[r2SCAN] CaZr(SO4)3 (R3c): average on-site harmonic force constant for calcium = 154 N/m, average on-site harmonic force constant for zirconium = 382 N/m, average on-site harmonic force constant for sulfur = 1266 N/m, average on-site harmonic force constant for oxygen = 377 N/m
[r²SCAN+rVV10 shifted to the HSE06 gap] NaTl2PuI6 (sodium thallium plutonium iodide) (R3): ordinary index no at 589 nm (E ⊥ c) = 2.06, c-axis refractive index at 589 nm = 2.01
[r2SCAN] Y-Ni-Pt compound YNi4Pt (F-43m): absolute local spin moment on Ni including SOC = 0.52 μB, absolute local spin moment on Pt including SOC = 0.17 μB, net spin moment with SOC = 1.83 μB per formula unit
[r2SCAN] SrNiZrS3 (strontium nickel zirconium sulfide) (Cmcm): elastic constant C11 = 176 GPa, elastic constant C12 = 51.1 GPa, elastic constant C13 = 31.4 GPa, elastic constant C22 = 117 GPa, elastic constant C23 = 47.1 GPa, elastic constant C33 = 181 GPa
[PBE+D3] Ti-Fe compound TiFe (Pm-3m): E_f = -0.47 eV atom⁻¹ [lab value: formation enthalpy = -45 kJ/mol (at 298 K, by solution calorimetry)]
[r2SCAN] Co-Ga-Al compound Co6GaAl5 (Cmmm): √⟨u²⟩ per Cartesian component for Co at 0 K = 0.037 angstrom, √⟨u²⟩ per Cartesian component for Ga at 0 K = 0.036 angstrom, √⟨u²⟩ per Cartesian component for Al at 0 K = 0.045 angstrom
[r²SCAN+rVV10] C15H18ClIN2O2Pt (P-1): V/N = 10.3 A^3/atom
[r²SCAN+rVV10] CsV3Se3 (cesium vanadium selenide) (P21/m): E_f = -1.03 eV atom⁻¹
[r²SCAN+rVV10] La4PdSe2S (P2/m): electric field gradient Vzz at S = 0.72 ×10²¹ V/m², S quadrupolar asymmetry parameter ηQ = 0.45, absolute value of the nuclear quadrupole coupling constant of sulfur = 1.21 MHz, highest-frequency S NQR line = 0.623 MHz
[PBEsol] MgBeCd4Se2Te4 (C2) (remark: doubtful): direction-averaged optical dielectric constant = 7.899, long-wavelength refractive index n∞ averaged over polarisation directions = 2.810
[PET-MAD-S 1.6 (machine-learned potential)] In4NAs3 (P3m1) (remark: without LO-TO splitting): top zone-centre optical mode = 514 cm⁻¹
[HSE06 + spin-orbit coupling] SrMg2Sb2 (strontium magnesium antimonide) (P-3m1), mobile holes (h⁺): peak relaxation-time-normalized power factor at 300 K = 4.8 ×10¹⁰ W/(m K² s), peak relaxation-time-normalized power factor at 600 K = 13 ×10¹⁰ W/(m K² s), peak relaxation-time-normalized power factor at 900 K = 24 ×10¹⁰ W/(m K² s)
[r2SCAN] Ba6PdPtAu (P-31c): barium 5d density of states at the Fermi energy per eV per barium atom = 0.56, palladium 4d density of states at the Fermi energy per eV per palladium atom = 0.040, platinum 5d density of states at the Fermi energy per eV per platinum atom = 0.047, gold 5d density of states at the Fermi energy per eV per gold atom = 0.015
[r2SCAN] Pt-Cu-Ag compound Pt4Cu5Ag (Pmmm): mean Pt Bader volume = 17.1 Å^3, mean Cu Bader volume = 10.5 Å^3, mean Ag Bader volume = 15.8 Å^3
[r²SCAN+rVV10] Tl2Cr3Te6 (thallium chromium telluride) (C2/m): density of electronic states at εF = 0.28 per eV per atom
[r2SCAN] MnRh (Pm-3m): V/N = 14.0 A^3/atom [lab value: volume = 14.10 Å³/atom (diffraction)]
[HSE06 with spin-orbit coupling where it matters] InO(NO3) (R-3), carriers: electrons: electron band mass = 0.71 m₀
[PBEsol] Bi3SbO2Se4 (Cm) (remark: doubtful): static εr = 61.5
[r²SCAN with HSE06 band edges] CaCuP (P63/mmc), interstitial P, in the growth that favours it most (remark: further charges may be stable): defect formation energy with EF halfway between the VBM and CBM = 1.13 eV
[r²SCAN+rVV10] BaLaSb2Se6 (P21/c): elastic constant C44 = 22.5 GPa, elastic constant C55 = 34.7 GPa, elastic constant C66 = 18.0 GPa, elastic constant C15 = 1.2 GPa, elastic constant C25 = -0.1 GPa, elastic constant C35 = 2.6 GPa
[r²SCAN + spin-orbit coupling] diindium tritelluride (Cc), electrons in the conduction band (remark: The undoped crystal's own electrons and holes change the coefficient by 10 μV/K or more up to 10¹⁸ per cm³ at 900 K, and the second set's often at heavier doping and lower temperature too. Those values hang on the gap, and on giving electrons and holes the same relaxation time. r2SCAN usually makes a gap too narrow. HSE06 gives these bands a gap of 1.03 eV): 900 K Seebeck coefficient when doped to 1e+18 carriers per cubic centimeter = -490 μV K⁻¹, 900 K Seebeck coefficient when doped to 1e+19 carriers per cubic centimeter = -374 μV K⁻¹, 900 K Seebeck coefficient when doped to 1e+20 carriers per cubic centimeter = -240 μV K⁻¹, 900 K Seebeck coefficient when doped to 1e+21 carriers per cubic centimeter = -130 μV K⁻¹
[r2SCAN] ordered VW0.5Mo1.5 (Cmmm): vanadium 3d density of states at the Fermi energy per eV per vanadium atom = 0.51, tungsten 5d density of states at the Fermi energy per eV per tungsten atom = 0.26, molybdenum 4d density of states at the Fermi energy per eV per molybdenum atom = 0.33
[r2SCAN] ordered NiGe0.25Si0.75 (Pm), (100) surface, a half-occupied layer of Ge termination above Si: work function = 4.84 eV
[r²SCAN+U] Li3FeO3 (lithium iron oxide) (Pnma): V/N = 9.9 A^3/atom
[r2SCAN] ordered MnPd2Si0.5Ge0.5 (Amm2), FM spin arrangement (remark: doubtful: it includes the strain energy of another functional's geometry): E_f = -0.52 eV atom⁻¹
[r²SCAN with HSE06's shift] a-S64Se23Ge13 (remark: a learned potential made the glass): refractive index (1550 nm) = 2.182
[r²SCAN+rVV10] ZrO2(−111) (baddeleyite structure) covered by Rh(111): interfacial spacing d = 1.59 angstrom
[r2SCAN] Zr10Ga6N (P-31m) (remark: metallic, and in good metals electrons carry most of the heat): electronic thermal conductivity κe at 300 K estimated using the Wiedemann-Franz law = 4.2 W/(m K), bulk-to-shear modulus ratio = 1.99, longitudinal wave speed cL = 5.41 km/s, shear wave velocity = 2.97 km/s, mean sound velocity vm = 3.31 km/s, Debye temperature θD = 369 K, minimum lattice thermal conductivity = 0.89 W/(m K)
[r²SCAN with HSE06 band edges] rubidium zirconium phosphate (R-3c), Zr interstitial (Zr_i), in the growth limit that most favours this defect (remark: further charges may be stable): defect formation energy with EF halfway between the VBM and CBM = 2.89 eV
[r²SCAN + spin-orbit coupling] platinum(IV) pyrophosphate (P21/c), mobile holes (h⁺): 900 K Seebeck coefficient when doped to 1e+18 carriers per cubic centimeter = 753 μV K⁻¹, 900 K Seebeck coefficient when doped to 1e+19 carriers per cubic centimeter = 554 μV K⁻¹, 900 K Seebeck coefficient when doped to 1e+20 carriers per cubic centimeter = 356 μV K⁻¹, 900 K Seebeck coefficient when doped to 1e+21 carriers per cubic centimeter = 157 μV K⁻¹
[r²SCAN+D3(BJ)] α-tetrathiafulvalene (C6H4S4), ε_biax = +1% in the (001) plane: lattice parameter a = 7.329 angstrom, length of lattice vector b = 3.933 angstrom, lattice parameter c = 13.58 angstrom, density = 1.766 g/cm³, average nearest-neighbor distance = 1.307 angstrom, minimum first-shell distance around H = 1.080 angstrom [lab value: C6H4S4 (P21/c): a = 7.352, b = 4.018, c = 13.901 Å (single crystal, 290 K, single-crystal X-ray diffraction, on the paper's own axes)]
[r2SCAN] Mn3N (manganese nitride) (Cmcm): E_f = -0.36 eV atom⁻¹ [lab value: Mn3N (phase not stated): formation enthalpy = -31.2 kcal/mol, or -0.338 eV/atom (298 K)]